## Sn2Te2Se (R-3m, #166)
r2SCAN+rVV10 results
volume per atom: 29.8 Å³ per atom

## perovskite GdTiO3(121) surface
r²SCAN results
surface formation energy: 1.36 J/m2

## Ti7W6O30 (P1, #1)
HSE results
largest sphere-integrated W moment magnitude: 0.77 μ_B

## LaCu2Al3 (P6/mmm, #191)
r²SCAN results
volume per atom: 17.6 Å³ per atom

## BaAg2Se2 (I41/amd, #141)
PET-OMat-S (machine-learned potential) results
lowest ω_opt(Γ) (< 0 if imaginary): 23.11 cm⁻¹

## Cu5SeS2 (I4/mmm, #139)
r2SCAN+rVV10 results
DOS at the Fermi level: 0.48 per eV per atom

## Sc4SbS3 (Pmm2, #25)
GGA-PBEsol results
bulk modulus B: 93 GPa

## ScCu2In (Fm-3m, #225), on the lattice of GdCu2In
r2SCAN+SOC results
near-Fermi-level density of states (DOS, window half-width ≈ 0.2 eV): 0.380 states/eV per atom

## Pt5Ge2 (C2/c, #15)
r²SCAN results
Pt 5d PDOS per atom integrated over occupied states: 9.0
EF-referenced center of mass of the occupied Pt 5d partial DOS: -3.50 eV
Ge 4s PDOS per atom integrated over occupied states: 1.4
EF-referenced center of mass of the occupied Ge 4s partial DOS: -9.78 eV
Ge 4p PDOS per atom integrated over occupied states: 2.7
EF-referenced center of mass of the occupied Ge 4p partial DOS: -4.99 eV

## CsSc3Zr2N6 (P63/mmc, #194)
r²SCAN results
calculated direct gap Eg^dir: 1.84 eV

## SrSiN2 (P21/c)
r²SCAN results
E_hull: 0.0 meV/atom
cohesive energy of the solid: 5.40 eV per atom
crystallographic density Dx: 4.33 g cm⁻³

## TlGeVBr6 (P312, #149)
r2SCAN + spin-orbit coupling results
spin magnetization: 0.08 T

## Sc2Ni6Ga (C2/m, #12)
r²SCAN results
elastic stiffness constant C46: -5.4 GPa

## Co2RhNi3Zn6 (Immm, #71)
r²SCAN results
average nearest-neighbor distance around Co (CN = 8): 2.463 Å

## La2CuZn3Ge4 (P-4m2)
r²SCAN results
average La Bader charge: 1.53 e
average Cu Bader charge: -0.18 e
average Zn Bader charge: 0.04 e
average Ge Bader charge: -0.75 e

## SrCa2Rh3O8 (R3m)
r²SCAN results
Rh 4d PDOS per atom integrated over occupied states: 7.2
EF-referenced center of mass of the occupied Rh 4d partial DOS: -2.77 eV
O 2p PDOS per atom integrated over occupied states: 5.0
EF-referenced center of mass of the occupied O 2p partial DOS: -4.00 eV

## NiAs-type PtPb
vdW-DF-cx results
volume per atom: 22.1 Å³ per atom
experiment: volume 21.49 Å³/atom (diffraction)

## Pd9Au2Bi (P4/mmm, #123)
r²SCAN results
avg. Im ε_inter for λ from 800 to 2500 nm: 65

## CoMnP2O7 (P1, #1)
HSE results
largest sphere-integrated Mn moment magnitude: 4.26 μ_B
largest sphere-integrated Co moment magnitude: 2.65 μ_B

## ZnNiCoF6 (P-31c)
r2SCAN+U results
avg. spin mag. moment per Ni (own + induced): 2 μ_B
avg. spin mag. moment per Co (own + induced): 3 μ_B

## K2Cd2Si2O7 (P-31m, #162)
r²SCAN results
avg. Bader vol. (K): 17.0 Å3
avg. Bader vol. (Cd): 13.7 Å3
avg. Bader vol. (Si): 2.9 Å3
avg. Bader vol. (O): 14.6 Å3

## Co4Zn (I4/m), at 12 GPa
r²SCAN results
lowest ω_opt(Γ) (< 0 if imaginary): 207.0 cm⁻¹

## HfNiAl(10-10) surface (P-62m, #189), 5.9 Å film
GGA-PBEsol results
near-Fermi-level density of states (DOS, window half-width ≈ 0.2 eV): 0.892 states/eV per atom

## CuAg (Pmma, #51)
r2SCAN-L results
reflectance at 589 nm: 72.90 %
refractive index n (λ = 589 nm): 1.044
extinction coefficient κ (λ = 589 nm): 3.351
refractive index n (λ = 193 nm): 1.003
extinction coefficient κ (λ = 193 nm): 1.284

## K6Mg2O5 (C2/m)
r²SCAN results
valence-band separation Ev1 − Ev2: 0.02 eV

## BiInS3 (Ama2, #40)
r2SCAN and r2SCAN+rVV10 results
maximum Pockels coefficient r_max: 8.49 pm/V
maximum n³r: 208 pm/V
maximum electro-optic figure of merit n³r/ε (ε along the field): 8.91 pm/V

## Ba2FeNbO6 (P63/mmc, #194)
r2SCAN+U results
remark: without LO-TO splitting
highest-frequency Γ mode without LO–TO splitting: 808 cm⁻¹

## Ti2RhPdCu2Al2 (P-4m2)
r²SCAN results
Ti 3d PDOS per atom integrated over occupied states: 2.9
EF-referenced center of mass of the occupied Ti 3d partial DOS: -2.20 eV
Rh 4d PDOS per atom integrated over occupied states: 8.4
EF-referenced center of mass of the occupied Rh 4d partial DOS: -3.22 eV
Pd 4d PDOS per atom integrated over occupied states: 9.2
EF-referenced center of mass of the occupied Pd 4d partial DOS: -4.13 eV

## Ag2ZnSiS4 (Pmn21, #31), ytterbium-on-silver substitution, in the growth that favours it most
r2SCAN with HSE06 band edges results
remark: further charges may be stable
formation energy at the VBM for charge state +1: 0.28 eV
formation energy at the VBM for charge state -1: 5.35 eV

## LiSnBi2Sb (R-3m)
HSE06, intrinsic part, bands filled at 300 K results
HSE06 SHC: 300 ħ/e S/cm
collinear spin Hall conductivity from HSE06 with spins parallel to the spin current: 124 ħ/e S/cm

## P6/mmm VB2(10-11) on R-3m Bi2Te2Se(0001)
r2SCAN+rVV10 results
d_min (film–substrate): 2.58 Å

## AlS (I4/mmm, #139)
WC results
calculated band-gap energy: 0.43 eV